formula; space group; case; theory; result; lab value
RbAgZrSeS2; P21/m; at 300 K; r2SCAN+rVV10; "phonon thermal conductivity along the a axis 0.78 W m⁻¹ K⁻¹; κL,b 1.9 W m⁻¹ K⁻¹; lattice thermal conductivity along the c axis 0.96 W m⁻¹ K⁻¹"; -
MgZnS2; Pmn21; at 300 K; r2SCAN; "κph 15 W m⁻¹ K⁻¹; lattice thermal conductivity κ_pure of isotopically pure material 16 W m⁻¹ K⁻¹; lattice contribution to the thermal conductivity with 100 nm grains 7.2 W m⁻¹ K⁻¹; phonon thermal diffusivity Dph 8.5 mm²/s; isochoric volumetric heat capacity 1.75 MJ/(m³ K); heat-capacity-weighted anharmonic phonon linewidth as a percentage of frequency 1.1"; -
trigonal Na2PtTeO6; P-31c, trigonal; T = 300 K; r2SCAN; "phonon thermal conductivity along the a axis 12 W m⁻¹ K⁻¹; κL,b 12 W m⁻¹ K⁻¹; lattice thermal conductivity along the c axis 2.6 W m⁻¹ K⁻¹"; -
rhombohedral AcSI; R-3m, rhombohedral; T = 600 K; r2SCAN+rVV10; "phonon thermal conductivity along the a axis 1.8 W m⁻¹ K⁻¹; κL,b 1.8 W m⁻¹ K⁻¹; lattice thermal conductivity along the c axis 0.37 W m⁻¹ K⁻¹"; -
AgAl3As2Te2; P-4m2; at 300 K; r2SCAN+rVV10; "phonon thermal conductivity along the a axis 3.7 W m⁻¹ K⁻¹; κL,b 3.7 W m⁻¹ K⁻¹; lattice thermal conductivity along the c axis 1.1 W m⁻¹ K⁻¹"; -
monoclinic Ca5FeO6; C2/m, monoclinic; T = 600 K; r2SCAN+U; "phonon thermal conductivity along the a axis 3.3 W m⁻¹ K⁻¹; κL,b 3.0 W m⁻¹ K⁻¹; lattice thermal conductivity along the c axis 3.4 W m⁻¹ K⁻¹"; -
monoclinic FeSn(PO4)2; P2_1/m, monoclinic; T = 600 K; r2SCAN+U; "phonon thermal conductivity along the a axis 3.0 W m⁻¹ K⁻¹; κL,b 3.1 W m⁻¹ K⁻¹; lattice thermal conductivity along the c axis 2.6 W m⁻¹ K⁻¹"; -
monoclinic SrZnSb; C2/m, monoclinic; T = 600 K; r2SCAN+rVV10; "κph 1.2 W m⁻¹ K⁻¹; lattice thermal conductivity κ_pure of isotopically pure material 1.2 W m⁻¹ K⁻¹; lattice contribution to the thermal conductivity with 100 nm grains 0.95 W m⁻¹ K⁻¹; phonon thermal diffusivity Dph 0.83 mm²/s; isochoric volumetric heat capacity 1.41 MJ/(m³ K); heat-capacity-weighted anharmonic phonon linewidth as a percentage of frequency 5.0"; -
trigonal Sr2CaSe3; P-3m1, trigonal; T = 600 K; r2SCAN+rVV10; "κph 4.1 W m⁻¹ K⁻¹; lattice thermal conductivity κ_pure of isotopically pure material 4.2 W m⁻¹ K⁻¹; lattice contribution to the thermal conductivity with 100 nm grains 3.3 W m⁻¹ K⁻¹; phonon thermal diffusivity Dph 2.9 mm²/s; isochoric volumetric heat capacity 1.42 MJ/(m³ K); heat-capacity-weighted anharmonic phonon linewidth as a percentage of frequency 2.1"; -
Ga2Te5; C2/m; at 600 K; r2SCAN+rVV10; "phonon thermal conductivity along the a axis 0.41 W m⁻¹ K⁻¹; κL,b 2.7 W m⁻¹ K⁻¹; lattice thermal conductivity along the c axis 0.56 W m⁻¹ K⁻¹"; -
tetragonal Zn3BeSe4; I-42m, tetragonal; T = 300 K; r2SCAN; "phonon thermal conductivity along the a axis 16 W m⁻¹ K⁻¹; κL,b 16 W m⁻¹ K⁻¹; lattice thermal conductivity along the c axis 15 W m⁻¹ K⁻¹"; -
half-Heusler TiRhSb; F-43m; at 300 K; r2SCAN; "κph 22 W m⁻¹ K⁻¹; lattice thermal conductivity κ_pure of isotopically pure material 22 W m⁻¹ K⁻¹; lattice contribution to the thermal conductivity with 100 nm grains 10 W m⁻¹ K⁻¹; phonon thermal diffusivity Dph 11 mm²/s; isochoric volumetric heat capacity 2.03 MJ/(m³ K); heat-capacity-weighted anharmonic phonon linewidth as a percentage of frequency 0.35"; -
CdSeO4; Pmn21; at 300 K; r2SCAN; "κph 1.8 W m⁻¹ K⁻¹; lattice thermal conductivity κ_pure of isotopically pure material 1.8 W m⁻¹ K⁻¹; lattice contribution to the thermal conductivity with 100 nm grains 1.4 W m⁻¹ K⁻¹; phonon thermal diffusivity Dph 0.77 mm²/s; isochoric volumetric heat capacity 2.30 MJ/(m³ K); heat-capacity-weighted anharmonic phonon linewidth as a percentage of frequency 4.8"; -
orthorhombic NdGaO3; -; T = 300 K; r2SCAN; "κph 6.4 W m⁻¹ K⁻¹; lattice thermal conductivity κ_pure of isotopically pure material 6.5 W m⁻¹ K⁻¹; lattice contribution to the thermal conductivity with 100 nm grains 4.1 W m⁻¹ K⁻¹; phonon thermal diffusivity Dph 2.2 mm²/s; isochoric volumetric heat capacity 2.85 MJ/(m³ K); heat-capacity-weighted anharmonic phonon linewidth as a percentage of frequency 2.5"; thermal conductivity = 5.9 W/(m K) (295 K, dc heated bar)
orthorhombic Cs2CuNbSe4; Fddd, orthorhombic; T = 300 K; r2SCAN+rVV10; "κph 0.85 W m⁻¹ K⁻¹; lattice thermal conductivity κ_pure of isotopically pure material 0.85 W m⁻¹ K⁻¹; lattice contribution to the thermal conductivity with 100 nm grains 0.72 W m⁻¹ K⁻¹; phonon thermal diffusivity Dph 0.71 mm²/s; isochoric volumetric heat capacity 1.20 MJ/(m³ K); heat-capacity-weighted anharmonic phonon linewidth as a percentage of frequency 3.7"; -
rhombohedral Zn3Al2SeS5; R3, rhombohedral; T = 600 K; r2SCAN; "phonon thermal conductivity along the a axis 4.5 W m⁻¹ K⁻¹; κL,b 4.5 W m⁻¹ K⁻¹; lattice thermal conductivity along the c axis 4.1 W m⁻¹ K⁻¹"; -
rhombohedral Gd2O3; R-3c, rhombohedral; T = 600 K; r2SCAN; "κph 4.7 W m⁻¹ K⁻¹; lattice thermal conductivity κ_pure of isotopically pure material 4.7 W m⁻¹ K⁻¹; lattice contribution to the thermal conductivity with 100 nm grains 3.2 W m⁻¹ K⁻¹; phonon thermal diffusivity Dph 1.8 mm²/s; isochoric volumetric heat capacity 2.58 MJ/(m³ K); heat-capacity-weighted anharmonic phonon linewidth as a percentage of frequency 4.6"; -
monoclinic In2Te2Se; Cc, monoclinic; T = 300 K; r2SCAN+rVV10; "κph 1.8 W m⁻¹ K⁻¹; lattice thermal conductivity κ_pure of isotopically pure material 1.8 W m⁻¹ K⁻¹; lattice contribution to the thermal conductivity with 100 nm grains 1.2 W m⁻¹ K⁻¹; phonon thermal diffusivity Dph 1.5 mm²/s; isochoric volumetric heat capacity 1.18 MJ/(m³ K); heat-capacity-weighted anharmonic phonon linewidth as a percentage of frequency 1.9"; -
cubic Cs2NaVCl6; Fm-3m, cubic; T = 300 K; r2SCAN+U+rVV10; "κph 0.90 W m⁻¹ K⁻¹; lattice thermal conductivity κ_pure of isotopically pure material 0.91 W m⁻¹ K⁻¹; lattice contribution to the thermal conductivity with 100 nm grains 0.77 W m⁻¹ K⁻¹; phonon thermal diffusivity Dph 0.62 mm²/s; isochoric volumetric heat capacity 1.46 MJ/(m³ K); heat-capacity-weighted anharmonic phonon linewidth as a percentage of frequency 5.2"; -
monoclinic BaY2Ge3O10; P2_1/m, monoclinic; T = 600 K; r2SCAN; "κph 1.8 W m⁻¹ K⁻¹; lattice thermal conductivity κ_pure of isotopically pure material 1.8 W m⁻¹ K⁻¹; lattice contribution to the thermal conductivity with 100 nm grains 1.6 W m⁻¹ K⁻¹; phonon thermal diffusivity Dph 0.67 mm²/s; isochoric volumetric heat capacity 2.60 MJ/(m³ K); heat-capacity-weighted anharmonic phonon linewidth as a percentage of frequency 4.7"; -
orthorhombic SrTb2S4; Pnma, orthorhombic; T = 300 K; r2SCAN; "κph 2.1 W m⁻¹ K⁻¹; lattice thermal conductivity κ_pure of isotopically pure material 2.1 W m⁻¹ K⁻¹; lattice contribution to the thermal conductivity with 100 nm grains 1.5 W m⁻¹ K⁻¹; phonon thermal diffusivity Dph 1.4 mm²/s; isochoric volumetric heat capacity 1.56 MJ/(m³ K); heat-capacity-weighted anharmonic phonon linewidth as a percentage of frequency 2.3"; -
monoclinic Na2SnTeO6; P2_1/c, monoclinic; T = 300 K; r2SCAN; "phonon thermal conductivity along the a axis 6.3 W m⁻¹ K⁻¹; κL,b 6.1 W m⁻¹ K⁻¹; lattice thermal conductivity along the c axis 6.6 W m⁻¹ K⁻¹"; -
monoclinic CoMn(PO4)2; P2_1/m, monoclinic; T = 600 K; r2SCAN+U; "phonon thermal conductivity along the a axis 2.9 W m⁻¹ K⁻¹; κL,b 3.4 W m⁻¹ K⁻¹; lattice thermal conductivity along the c axis 2.9 W m⁻¹ K⁻¹"; -
rhombohedral HfP2S6; R3, rhombohedral; T = 600 K; r2SCAN+rVV10; "κph 2.6 W m⁻¹ K⁻¹; lattice thermal conductivity κ_pure of isotopically pure material 2.6 W m⁻¹ K⁻¹; lattice contribution to the thermal conductivity with 100 nm grains 1.8 W m⁻¹ K⁻¹; phonon thermal diffusivity Dph 1.5 mm²/s; isochoric volumetric heat capacity 1.70 MJ/(m³ K); heat-capacity-weighted anharmonic phonon linewidth as a percentage of frequency 2.4"; -